DFT results

| Formula | Symmetry | Case | Functional | Result | experimental value |
|---|---|---|---|---|---|
| SnLa4S3 | I4/mmm | - | r2SCAN+rVV10 | average Bader volume of La 23.5 Å³; average Bader volume of Sn 39.6 Å³; average Bader volume of S 30.0 Å³ | - |
| TiCoF6 | C2/m | - | r2SCAN+U | abs(CQ) for Ti 1.04 MHz; highest-frequency Ti NQR line 0.208 MHz | - |
| Fe2AgCsBr8 | P-3 | - | r2SCAN+U+rVV10 | me* (DOS) 13 m₀; effective DOS Nc (T = 300 K) 1.1e+21 per cm³; energy difference from the first conduction band to the next with the same spin 0.00 eV; effective mass of holes 6.5 m₀; density of states effective mass of holes 7.2 m₀; effective density of states at the valence band edge at 300 K 4.8e+20 per cm³ | - |
| Sr2CuO2Cl2 | I4/mmm | +3% uniaxial strain along [110] | r²SCAN | calculated E_gap 0.00 eV | unstrained Sr2CuO2Cl2 (I4/mmm): optical gap 2.0 eV (roughly, at the peak of the charge-transfer exciton, at an unstated temperature, from the optical absorption spectrum) |